Simulation summary

## Ba3STe2 (P-3m1)
PET-OMAD-S (machine-learned potential) results
average volume per atom: 38 Å3/atom

## Ti5Ge (Cmmm)
PET-OMAD-S (machine-learned potential) results
average volume per atom: 16 Å3/atom

## MnP4O11 (P21/c)
r²SCAN+U results
average volume per atom: 14 Å3/atom
experiment: volume 13.73 Å³/atom (diffraction)

## ordered Na0.5K0.5InO (Cm)
optB88-vdW results
average volume per atom: 21 Å3/atom

## TaNi12Ge3 (P4/mmm)
r²SCAN results
average volume per atom: 11 Å3/atom

## SrCaMgP2 (Cmc21)
r²SCAN+rVV10 results
average volume per atom: 25 Å3/atom

## Ag3VSSe3 (R3m)
HSE results
average volume per atom: 30 Å3/atom

## K2MnNp2Se6 (C2/m)
r²SCAN+rVV10 results
average volume per atom: 30 Å3/atom

## Au5BO4 (P1)
r²SCAN results
average volume per atom: 15 Å3/atom

## BaAl2TiO6 (P21/c), 2.5 GPa
GGA-PBEsol results
average volume per atom: 12 Å3/atom

## montroydite (HgO) (Pnma), -1.6% uniaxial strain along [010]
rev-vdW-DF2 results
average volume per atom: 17 Å3/atom
experiment: unstrained HgO (Pnma): volume 16.07 Å³/atom (diffraction)

## La3Mg2RuO9 (P21/c)
r²SCAN results
average volume per atom: 12 Å3/atom

## Hf2AuIn (I4/mmm)
GGA-PBEsol results
average volume per atom: 19 Å3/atom

## ordered LiIn0.5Ga0.5S2 (I-4)
r²SCAN results
average volume per atom: 21 Å3/atom

## Co3Si (Pm-3m), (111) in-plane biaxial strain of +1.5%
HSE results
average volume per atom: 12 Å3/atom

## ordered Hf0.5Zr0.5Ni5 (Pmmm)
r²SCAN results
average volume per atom: 12 Å3/atom

## L10 NiPt (P4/mmm)
GGA-PBEsol results
average volume per atom: 13 Å3/atom

## LaY3Hf4O14 (R-3m), (0001) in-plane biaxial strain of -1.5%
GGA-PBEsol results
average volume per atom: 13 Å3/atom

## Ca2AlO3Cl (P4/nmm)
r²SCAN+rVV10 results
average volume per atom: 13 Å3/atom

## Zr4C (Pm-3m)
LDA results
average volume per atom: 19 Å3/atom

## Cs2LiRuCl6 (P-3m1)
r²SCAN+rVV10 results
average volume per atom: 26 Å3/atom

## TiPt2Ni (P4/mmm)
r²SCAN results
average volume per atom: 14 Å3/atom

## ordered Mg0.5Zn0.5S0.5Se0.5 (R3m), (10-10) in-plane biaxial strain of -2%
AM05 results
average volume per atom: 22 Å3/atom

## Hf7SnO16 (I-4m2)
GGA-PBEsol results
average volume per atom: 11 Å3/atom

## Ag9Cu3Au4Te6S2 (R3), ISPIN = 1
r²SCAN+rVV10 results
average volume per atom: 21 Å3/atom

## BaY (P-6m2)
r²SCAN results
average volume per atom: 43 Å3/atom

## KYIn2Cl6 (R3)
GGA-PBEsol results
average volume per atom: 32 Å3/atom

## CaGa3Al4 (P4/mmm)
r²SCAN results
average volume per atom: 19 Å3/atom

## KLuS2 (R-3m)
GGA-PBEsol results
average volume per atom: 24 Å3/atom
experiment: volume 24.61 Å³/atom (301 K, diffraction)

## HfNiPtBe3 (P213)
GGA-PBEsol results
average volume per atom: 11 Å3/atom

## Zn2Sn2BiP2As (C2)
PET-MAD-S 1.6 (machine-learned potential) results
average volume per atom: 26 Å3/atom

## AgAu5In2 (C2)
GGA-PBEsol results
average volume per atom: 18 Å3/atom